According to DFT-r2SCAN, Cu4AgAu5 (P4/mmm) has a mean atoms-in-molecules (AIM) basin volume for Cu of 10.9 Å3, a mean atoms-in-molecules (AIM) basin volume for Ag of 15.8 Å3 and a mean atoms-in-molecules (AIM) basin volume for Au of 18.3 Å3.

According to DFT-HSE06, a missing selenium atom in Ga7Se10 (#155) (site 9d at 0.59 0 0) has a (0/−) CTL above the VBM of 1.59 eV, a (0/−) CTL below the CBM of 0.96 eV, a (−/2−) CTL above the VBM of 1.90 eV and a (−/2−) CTL below the CBM of 0.65 eV.

At the DFT-r2SCAN level, Mg2CuAu9 (#123) shows a calculated electronic band gap of 0.00 eV.

At the r2SCAN+rVV10 level, CsPrZnTe3 (#63) shows a V/N of 37.6 Å3/atom. In experiments on it, the volume is 37.15 Å³/atom (153 K, diffraction).

At the TM level, WTa2 (#2) shows an electronic density of states near the Fermi level (within about 0.2 eV) of 0.951 states/eV per atom.

At the r2SCAN+U level, kagome-staircase nickel orthovanadate shows an opposite-spin valence band edge below the VBM of 0.12 eV and an energy of the other spin channel's band edge above the conduction band minimum of 0.03 eV.

According to DFT-r2SCAN, Ti2MnFeIr2Al2 (#115) has a density of states at the Fermi level of 0.49 per eV per atom.

At the DFT-r2SCAN level, YSc4S5 (#71) shows an electric field gradient Vzz at Y of -3.16 ×10²¹ V/m² and an asymmetry parameter η of the Y EFG tensor of 0.28.

At the DFT-HSE06 level, SrLa2Zn3 (#123) shows an electronic density of states near the Fermi level (within about 0.2 eV) of 0.580 states/eV per atom.

At the r2SCAN+U level, CoPdZrO6 (#149) shows a largest site-resolved magnetic moment of 0.95 μ_B, a μ0M of 0.00 T and an energy of the lowest non-ferromagnetic order relative to the ferromagnetic state of -5 meV per magnetic atom.

According to r2SCAN+U and HSE06, MgMnGa2O6 (R3) has a largest squared electromechanical coupling factor for thickness-shear vibration of 2.2 %, a largest thin-film piezoelectric coefficient e31,f of 0.70 C m⁻² and a (e31,f²/ε)_max of 4.7 GPa.

At the HSE06 with spin–orbit coupling level, conduction electrons in ximengite (bismuth phosphate) shows a Seebeck coefficient (1e+18 cm⁻³ doping, 300 K) of -637 μV/K, a Seebeck coefficient (1e+19 cm⁻³ doping, 300 K) of -439 μV/K, a Seebeck coefficient (1e+20 cm⁻³ doping, 300 K) of -244 μV/K and a Seebeck coefficient (1e+21 cm⁻³ doping, 300 K) of -69 μV/K.

According to DFT-HSE06, Tl3CaMn2Cl9 (#164) has a calculated min. direct gap of 4.81 eV and a calculated fundamental gap including spin–orbit effects of 4.42 eV.

According to DFT-PBEsol, CdHgBi2As2 (#6) has a minimum optical phonon frequency ω_min at the Γ point (imaginary modes negative) of 37.09 cm⁻¹.

According to DFT-HSE06, K3Mo(PO4)2 (#164) has a magnitude of the largest Mo magnetic moment within atomic spheres of 1.76 μ_B.

At the DFT-r2SCAN level, Ca3YZr2As6 (#12) shows a ρ × λ (worst axis) of 61.4 ×10⁻¹⁶ Ω m².

According to r2SCAN with spin–orbit coupling, Y2AgP2O (C2/m) has a hole-band spin splitting of 0.00 meV, a linear-in-k valence-band spin-splitting parameter of 0.00 eV Å, an energy separation of the spin-split conduction bands of 0.00 meV and a CB spin-splitting coefficient α of 0.00 eV Å.

At the PET-OMat-S (machine-learned potential) level, TaMoSi (#46) shows a VRH shear modulus G of 115.2 GPa, a modulus of elasticity (Hill average) of 295.4 GPa, a Poisson's ratio from the Hill-averaged bulk and shear moduli of 0.282, a polycrystalline P-wave velocity of 5.888 km/s, a polycrystalline transverse sound velocity of 3.245 km/s and a ΘD (elastic) of 432.5 K.

According to DFT-PBEsol, neutral zirconium on the vanadium site in ZrVSe4 (#4) (24-atom cell, from the pure elements) has a defect formation energy of -2.06 eV.

According to DFT-r2SCAN, NaSn(BF4)F2 (#1) has a hole eff. mass (6° from a) of 1.8 m₀ and a hole effective mass at 9° from the b axis of 3.1 m₀.

According to r2SCAN+rVV10, Fm-3m MnO (100) on a F-43m CuI (110) substrate, coincidence cell 2 has a work of separation W_sep of 0.299 J m-2, a minimum distance across the interface d_min of 3.22 Å and an interface dipole barrier of 0.237 eV.

According to DFT-r2SCAN, Ni2PdPt (#47) has a mean Bader charge on nickel atoms of 0.35 e, a mean Bader charge on palladium atoms of -0.22 e and a mean Bader charge on platinum atoms of -0.48 e.

According to r2SCAN+rVV10, FrFeP (#12) has a heat of formation of -0.39 eV per atom.

According to HSE06 with spin–orbit coupling, conduction electrons in MgHgTe2 (#115) has a Seebeck coefficient (1e+18 cm⁻³ doping, 900 K) of -372 μV/K, a Seebeck coefficient (1e+19 cm⁻³ doping, 900 K) of -193 μV/K and a Seebeck coefficient (1e+20 cm⁻³ doping, 900 K) of -107 μV/K.